Computed values

PET-OMAD-S (machine-learned potential) gives CaPd2Ge2 [I4/mmm] a lowest zone-centre optic mode frequency (negative when imaginary) of 84.62 cm⁻¹, a mean linear expansion coefficient α at room temperature of 16.56 ppm/K, a thermodynamic Grüneisen parameter γ_th at room temperature of 2.091, a Cp (300 K) of 122.90 J/(mol K) and an entropy at 298.15 K of 188.00 J/(mol K). In experiments on it, the heat capacity is 123 J/(mol K) (ThCr2Si2-type tetragonal, single crystal, 300 K, relaxation calorimetry).
PET-OMAD-S (machine-learned potential) gives antifluorite Mg2Pb a lowest zone-centre optic mode frequency (negative when imaginary) of 174.7 cm⁻¹, a mean linear expansion coefficient α at room temperature of 25.37 ppm/K, a thermodynamic Grüneisen parameter γ_th at room temperature of 2.005, a Cp (300 K) of 74.70 J/(mol K) and an entropy at 298.15 K of 115.35 J/(mol K). When Mg2Pb (Fm-3m) is measured, the linear thermal expansion coefficient is 21.5 10⁻⁶/K (298 K), the heat capacity is 72.43 J/(mol K) (300 K) and the standard entropy is 28.5 cal/(mol K) (298 K).
PBEsol predicts that AlB2-type YB2 (at 4 GPa) has a lowest zone-centre optic mode frequency (negative when imaginary) of 365.9 cm⁻¹, a mean linear expansion coefficient α at room temperature of 5.139 ppm/K, a CTE perpendicular to c at room temperature of 4.308 ppm/K, a linear expansion coefficient α_∥c at room temperature of 6.801 ppm/K, a thermodynamic Grüneisen parameter γ_th at room temperature of 1.133 and a Cp (300 K) of 53.82 J/(mol K). Experiment gives YB2 (AlB2 type, P6/mmm) at ambient pressure a linear thermal expansion coefficient of 9.4 10⁻⁶/K (along a, 293 to 873 K). Experiment gives YB2 (P6/mmm) at ambient pressure a linear thermal expansion coefficient of 9.4 10⁻⁶/K (in the basal plane, 300 to 900 K) and a linear thermal expansion coefficient of 8.5 10⁻⁶/K (along c, 300 to 900 K).
PBEsol predicts that InGa2P3 [I-4m2] has a lowest zone-centre optic mode frequency (negative when imaginary) of 73.58 cm⁻¹, a mean linear expansion coefficient α at room temperature of 4.893 ppm/K, a thermodynamic Grüneisen parameter γ_th at room temperature of 0.675, a Cp (300 K) of 133.20 J/(mol K) and an entropy at 298.15 K of 170.40 J/(mol K).
PBEsol gives rhombohedral Al4C3 [R-3m] (at 5 GPa) a lowest zone-centre optic mode frequency (negative when imaginary) of 166.9 cm⁻¹, a mean linear expansion coefficient α at room temperature of 4.922 ppm/K, a CTE perpendicular to c at room temperature of 4.460 ppm/K, a linear expansion coefficient α_∥c at room temperature of 5.847 ppm/K, a thermodynamic Grüneisen parameter γ_th at room temperature of 1.130 and a Cp (300 K) of 114.10 J/(mol K). When Al4C3 (R-3m) at ambient pressure is measured, the heat capacity is 116.08 J/(mol K) (298.15 K).
PBEsol predicts that C54 RuAl2 has a lowest zone-centre optic mode frequency (negative when imaginary) of 132.8 cm⁻¹, a mean linear expansion coefficient α at room temperature of 8.058 ppm/K, a thermodynamic Grüneisen parameter γ_th at room temperature of 1.670, a Cp (300 K) of 65.04 J/(mol K) and an entropy at 298.15 K of 65.40 J/(mol K). When it is measured, the heat capacity is 62.01 J/(mol K) (orthorhombic TiSi2 type, ceramic, 300 K, laser flash).
PBEsol gives HfZr2N3 [I4/mmm] a lowest zone-centre optic mode frequency (negative when imaginary) of 145.6 cm⁻¹, a mean linear expansion coefficient α at room temperature of 5.889 ppm/K, a thermodynamic Grüneisen parameter γ_th at room temperature of 1.730, a Cp (300 K) of 119.76 J/(mol K) and an entropy at 298.15 K of 120.12 J/(mol K).
PET-OMAD-S (machine-learned potential) predicts that wurtzite ZnS [P63mc] (at 5 GPa) has a lowest zone-centre optic mode frequency (negative when imaginary) of 62.90 cm⁻¹, a mean linear expansion coefficient α at room temperature of 3.998 ppm/K, a CTE perpendicular to c at room temperature of 1.569 ppm/K, a linear expansion coefficient α_∥c at room temperature of 8.855 ppm/K, a thermodynamic Grüneisen parameter γ_th at room temperature of 0.582 and a Cp (300 K) of 44.28 J/(mol K). Experiment gives ZnS (phase not stated) at ambient pressure a Grüneisen parameter of 0.75 (high-temperature value, thermal expansion). Experiment gives ZnS (sphalerite, F-43m) at ambient pressure a heat capacity of 11 cal/(mol K) (298 K). Experiment gives ZnS (wurtzite 2H, P63mc) at ambient pressure a linear thermal expansion coefficient of 6.2 10⁻⁶/K (298 K, average coefficient).
PBEsol gives CdZn2S2Te [P3m1] a lowest zone-centre optic mode frequency (negative when imaginary) of 40.68 cm⁻¹, a mean linear expansion coefficient α at room temperature of 6.504 ppm/K, a CTE perpendicular to c at room temperature of 7.506 ppm/K, a linear expansion coefficient α_∥c at room temperature of 4.500 ppm/K, a thermodynamic Grüneisen parameter γ_th at room temperature of 0.730 and a Cp (300 K) of 140.70 J/(mol K).
PBEsol predicts that hcp Sc [P63/mmc] has a lowest zone-centre optic mode frequency (negative when imaginary) of 135.7 cm⁻¹, a mean linear expansion coefficient α at room temperature of 8.911 ppm/K, a thermodynamic Grüneisen parameter γ_th at room temperature of 0.877, a Cp (300 K) of 25.10 J/(mol K) and an entropy at 298.15 K of 34.01 J/(mol K). In experiments on it, the linear thermal expansion coefficient is 10 10⁻⁶/K, the Grüneisen parameter is 1.16 (hcp (α), 298 K), the heat capacity is 25.2 J/(mol K) (273 to 373 K, mean over 0-100 C) and the standard entropy is 8.28 cal/(mol K) (α, 298 K).
PET-OMAD-S (machine-learned potential) predicts that AlNi [R-3m] has a lowest zone-centre optic mode frequency (negative when imaginary) of 189.9 cm⁻¹, a mean linear expansion coefficient α at room temperature of 13.57 ppm/K, a CTE perpendicular to c at room temperature of 16.10 ppm/K, a linear expansion coefficient α_∥c at room temperature of 8.514 ppm/K, a thermodynamic Grüneisen parameter γ_th at room temperature of 1.819 and a Cp (300 K) of 45.76 J/(mol K). When AlNi (B2 (CsCl type), Pm-3m) is measured, the linear thermal expansion coefficient is 15.1 10⁻⁶/K. When AlNi (Pm-3m) is measured, the linear thermal expansion coefficient is 15.3 10⁻⁶/K (mean up to 1000 C), the linear thermal expansion coefficient is 14.8 10⁻⁶/K (mean up to 800 C) and the heat capacity is 45.9 J/(mol K) (300 K).
PET-OMAD-S (machine-learned potential) predicts that defect chalcopyrite CdGa2Te4 [I-4] has a lowest zone-centre optic mode frequency (negative when imaginary) of 50.35 cm⁻¹, a mean linear expansion coefficient α at room temperature of 9.856 ppm/K, a thermodynamic Grüneisen parameter γ_th at room temperature of 0.662, a Cp (300 K) of 169.89 J/(mol K) and an entropy at 298.15 K of 308.49 J/(mol K).
PBEsol predicts that Li2MgIn [Fm-3m] has a lowest zone-centre optic mode frequency (negative when imaginary) of 147.3 cm⁻¹, a mean linear expansion coefficient α at room temperature of 31.39 ppm/K, a thermodynamic Grüneisen parameter γ_th at room temperature of 1.524, a Cp (300 K) of 93.76 J/(mol K) and an entropy at 298.15 K of 119.40 J/(mol K).
PBEsol predicts that wurtzite ZnTe has a lowest zone-centre optic mode frequency (negative when imaginary) of 44.24 cm⁻¹, a mean linear expansion coefficient α at room temperature of 7.955 ppm/K, a CTE perpendicular to c at room temperature of 7.845 ppm/K, a linear expansion coefficient α_∥c at room temperature of 8.177 ppm/K, a thermodynamic Grüneisen parameter γ_th at room temperature of 0.838 and a Cp (300 K) of 48.36 J/(mol K). Experiment gives ZnTe (F-43m) a linear thermal expansion coefficient of 8.2 10⁻⁶/K (300 K). Experiment gives ZnTe (cubic, F-43m) a heat capacity of 51 J/(mol K) (300 K). Experiment gives ZnTe (sphalerite, F-43m) a linear thermal expansion coefficient of 8.19 10⁻⁶/K (300 K). Experiment gives ZnTe (zincblende, F-43m) a Grüneisen parameter of 0.07 (low-temperature limit, from thermal expansion).
PBEsol gives LaYO3 [P-6m2] a lowest zone-centre optic mode frequency (negative when imaginary) of 98.53 cm⁻¹, a mean linear expansion coefficient α at room temperature of 6.695 ppm/K, a CTE perpendicular to c at room temperature of 7.184 ppm/K, a linear expansion coefficient α_∥c at room temperature of 5.717 ppm/K, a thermodynamic Grüneisen parameter γ_th at room temperature of 1.184 and a Cp (300 K) of 106.90 J/(mol K). As measured, LaYO3 (Pnma) has a linear thermal expansion coefficient of 11.4 10⁻⁶/K (doped with 10 mol% Sr, moist air, dilatometry) and a linear thermal expansion coefficient of 11.1 10⁻⁶/K (doped with 10 mol% Sr, dry air, dilatometry).
PBEsol predicts that RuNi [R-3m] has a lowest zone-centre optic mode frequency (negative when imaginary) of 140.9 cm⁻¹, a mean linear expansion coefficient α at room temperature of 8.832 ppm/K, a CTE perpendicular to c at room temperature of 9.049 ppm/K, a linear expansion coefficient α_∥c at room temperature of 8.399 ppm/K, a thermodynamic Grüneisen parameter γ_th at room temperature of 2.253 and a Cp (300 K) of 49.38 J/(mol K).